Simulation summary

CsSnBi (#62); DFT (r2SCAN); crystallographic density D$_x$ 5.29 g/cm^3; ΔE vs. competing phases 8 meV atom⁻¹; cohesive energy per atom 2.44 eV atom⁻¹
YAuSi (#187); SevenNet-0 (machine-learned potential) (remark: without LO-TO splitting); highest-frequency Γ mode without LO–TO splitting 308 1/cm
MgZnO2 (R-3m), electrons; HSE06 + SOC; thermopower S with 1e+18 carriers/cm³ at 900 K -483 uV/K; thermopower S with 1e+19 carriers/cm³ at 900 K -288 uV/K; thermopower S with 1e+20 carriers/cm³ at 900 K -117 uV/K
LiSi$_2$N$_3$ (#60); hybrid DFT (HSE06); calculated bandgap 6.31 eV; vs measured: LiSi2N3 (Cmc21): band gap 6.4 eV (powder)
Y$_4$Co$_4$InGa (#5), spin polarisation off; rMS-RPBEl (remark: doubtful: it includes the strain energy of another functional's geometry); ΔE vs. the FM-initialized calculation 47.52 meV per Co atom
InAs$_{0.8125}$Sb$_{0.1875}$/InAs$_{0.9375}$Sb$_{0.0625}$ heterojunction, coherently strained to (110)-oriented InAs; HSE06 + SOC; conduction band offset ΔE$_c$ (positive if lower in InAs$_{0.8125}$Sb$_{0.1875}$) -0.080 eV; valence band offset ΔE$_v$ (positive if lower in InAs$_{0.9375}$Sb$_{0.0625}$) 0.164 eV; calculated energy gap of InAs$_{0.8125}$Sb$_{0.1875}$ 0.136 eV; calculated energy gap of InAs$_{0.9375}$Sb$_{0.0625}$ 0.221 eV
BaWF$_7$ (#14); r2SCAN+U; energy offset ΔE to the next same-spin valence band 0.00 eV; absolute VBM↑–VBM↓ separation 1.31 eV
ZrCo$_4$Pt (#216); DFT (r2SCAN); log-log slope of magnetic moment versus volume 0.86; bulk modulus B 198 GPa
SrPd$_3$Au$_2$ (#191); DFT (r2SCAN) (remark: metallic, and in good metals electrons carry most of the heat); electronic heat conductivity λ$_e$ at 300 K by the Wiedemann–Franz–Lorenz law 45 W m-1 K-1; B/G ratio 2.50; longitudinal sound velocity v$_L$ 3.93 km s⁻¹; speed of sound (transverse waves) 2.01 km s⁻¹; mean acoustic wave velocity 2.25 km s⁻¹; Debye temperature 248 K; lower limit of lattice thermal conductivity 0.61 W m-1 K-1
Sc$_2$Ni$_4$GaSi$_3$ (#115); DFT (r2SCAN); magnitude of C$_Q$(Ga) 15.6 MHz; highest pure quadrupole resonance frequency of gallium 7.81 MHz
R-Nb$_2$O$_5$ (#12), under uniaxial strain of -3% in the [001] direction; r2SCAN+D3(BJ)-ATM (remark: doubtful); lowest ω$_{opt}$(Γ) (< 0 if imaginary) 37.28 1/cm
Y2C3N6 (C2/m), -1.5% biaxial strain in the (001) plane; HISS; cell volume per atom 12.3 Å3/atom
SnHgS2 (R-3m), (11-20) surface, 3.6 Å film; DFT (r2SCAN); surface IP 5.61 eV
CuPS (Pnma); DFT (r2SCAN); formation energy from the elements -0.30 eV atom⁻¹
SrLa$_5$Sn$_3$ (#193); DFT (r2SCAN); magnetic moment at the Sn site -0.06 Bohr magnetons
Sr$_2$SnO$_4$ (#64), -1% equibiaxial strain in (100); rigid-ion Morse (force field) (remark: doubtful); lowest ω$_{opt}$(Γ) (< 0 if imaginary) 86.34 1/cm
NaAg$_2$SbCl$_6$ (#146); r2SCAN+rVV10; mean Bader basin volume V$_{Bader}$ of Na 9.2 Å^3; mean Bader basin volume V$_{Bader}$ of Ag 20.4 Å^3; mean Bader basin volume V$_{Bader}$ of Sb 18.9 Å^3; mean Bader basin volume V$_{Bader}$ of Cl 30.0 Å^3
ScZr$_4$Os$_5$ (#166), spin-orbit: if heavy; the Boltzmann equation for a metal (r2SCAN, scaled by Ziman's formula, with PBEsol's spin-orbit correction); Ziman resistivity ρ$_e$-ph at T = 77 K (r²SCAN plus SOC correction, if any) 0.53 μΩ cm
Cu2Si (I41/amd); DFT (r2SCAN); interband part of Im ε(ω) at a photon energy of 0.5 eV 84; interband part of Im ε(ω) at a photon energy of 0.75 eV 71; interband part of Im ε(ω) at a photon energy of 1 eV 45; interband part of Im ε(ω) at a photon energy of 1.25 eV 36; interband part of Im ε(ω) at a photon energy of 1.5 eV 26; interband part of Im ε(ω) at a photon energy of 2 eV 18
NiBi$_3$ (#62); r2SCAN+rVV10; bulk modulus B$_0$ 40 GPa
CaTi2O4-type MgAl$_2$O$_4$; G0W0+BSE; BSE refractive index at 589 nm 1.765; vs measured: MgAl2O4 (cubic spinel, Fd-3m): refractive index 1.72 (ceramic)
PrNi$_2$Bi$_2$ (#129), (102) face, spin polarisation off; r2SCAN+rVV10 (remark: perhaps lowered by a distortion); surface formation energy 0.97 J m-2
Cu$_3$Ta$_7$O$_{19}$ (#176), V$_\text{O}$, Wyckoff position 4e (0, 0, 0.16), at the chemical potential limit most favorable to the defect; r2SCAN with HSE06 band edges (remark: further charges may be stable); midgap formation energy 2.34 eV
VAl$_3$ (#221), at 12 GPa; MACE-MPA-0 (machine-learned potential); lowest ω$_{opt}$(Γ) (< 0 if imaginary) 219.8 1/cm
amorphous Sn47Zn39In8Ge6 oxide; r2SCAN+rVV10 (remark: a learned potential made the glass; this method failed its lab check; its conductivities tend to be low); thermal conductivity at 300 K from Allen-Feldman theory 0.804 W m-1 K-1; thermal diffusivity at 300 K 0.315 mm²/s
C$_{17}$H$_{15}$N$_3$O$_4$S (#2), Cl$_\text{O}$, lattice site 2i, frac. coords [0.48, 0.56, 0.74]; DD-RSH-CAM; charge-state transition level (+/0) referenced to the VBM 0.70 eV; charge-state transition level (+/0) under the CBM 3.65 eV; charge-state transition level (0/-) referenced to the VBM 3.74 eV; charge-state transition level (0/-) under the CBM 0.61 eV
Cu$_2$ZrTeS$_2$ (#12); DFT (r2SCAN); electron effective mass along [010] 0.33 m₀; conduction-band effective mass along the bc-plane normal 1.2 m₀; effective mass of electrons along the crystallographic c axis 2.1 m₀
Ni2MnCl6 (C2/m); r2SCAN+U+rVV10; mean Bader basin volume V$_{Bader}$ of Ni 10.1 Å^3; mean Bader basin volume V$_{Bader}$ of Mn 10.9 Å^3; mean Bader basin volume V$_{Bader}$ of Cl 26.2 Å^3
GaBP2 (P3m1), +1.6% biaxial strain in the (11-20) plane; evGW0@r2SCAN; calculated smallest direct gap 1.359 eV
orthorhombic perovskite YScO$_3$, neutral V$_\text{Sc}$, under scandium-rich conditions; DFT (r2SCAN); formation energy of the unrelaxed defect 15.57 eV
Sc$_3$Zr$_3$MnAs$_2$ (#189); DFT (r2SCAN); magnetisation μ$_{0M}$ 0.088 T; spin polarization ratio at the Fermi level 23 %
NbS$_2$F$_2$ (#2), (10-2) face, half a layer of S termination above half a layer of S and F, from the bulk band edges; hybrid DFT (HSE06); CBM depth below vacuum 3.59 eV